compound	space group	case	functional	remark	calculated VBM–CBM gap [eV]	expt.
Co4Ge7Ti4	I4/mmm	-	HSE06	-	0.00	-
As7Rh12Y2	P-3	-	r2SCAN	-	0.00	-
CaCl8Na3Tl3	R-3m	-	r²SCAN+rVV10	-	3.26	-
Ba2InSbSe5	Cmc2_1	geometry optimized at the r²SCAN+rVV10 level	LC-ωPBE	-	5.58	optical gap = 1.92 eV (at an unstated temperature)
Ba4SbTe2	I4_1/amd	-	HSE06	-	0.00	-
BaF6Pb2	Immm	-	HSE06	-	5.81	-
InO	I4/mmm	-	HSE06	-	1.64	-
Hf4InAl	P-6m2	on the lattice of Sc4InAl	HSE06	-	0.00	-
Ag3BiTe4	P2/m	-	HSE06	-	0.00	-
As3Pd4Sr2	I-4m2	-	LDA+SOC	-	0.00	-
Hf3Pd4	R-3	-	r2SCAN	-	0.00	-
O2SrV	R-3m	-	HSE06	not the ground state	1.66	-
AsCsNaPZn2	P4mm	SL with (m, n) = (1, 1)	LDA	-	0.17	-
O2Pt	R-3m	-	DD-RSH-CAM	-	3.89	O2Pt (P-3m1): band gap = 1.3 eV (film, optical)
Ge2Sn4Se5Te	P3m1	-0.5% biaxial strain in the (11-20) plane	HSE12	-	0.54	-
CoNiO2	R-3m	(0001)-plane biaxial strain: +2.4%	HSE06	-	0.00	-
PbSe2	I4/mcm	(100) slab, thickness t = 12.8 Å	TASK	-	0.72	-
L10 MnPd	P4/mmm	-2.25% uniaxial strain along [110], other dimensions held	PBEsol	-	0.00	-
Cl6CsSb	R-3	(0001)-plane biaxial strain: +1.2%	RS-DDH	-	4.82	-
C10H8F5O4Re	P-1	-	r²SCAN+rVV10	-	2.40	-
Ca4F8N9Na3	C2/m	-	r²SCANh	-	5.29	-
CaY2S2F4	I4/mmm	-	HSE06	-	2.70	-
Bi2CoO7S	Pbcm	-	HSE06	-	3.92	-
AlGeTe	R-3m	-	G0W0 with spin-orbit coupling	-	1.32	-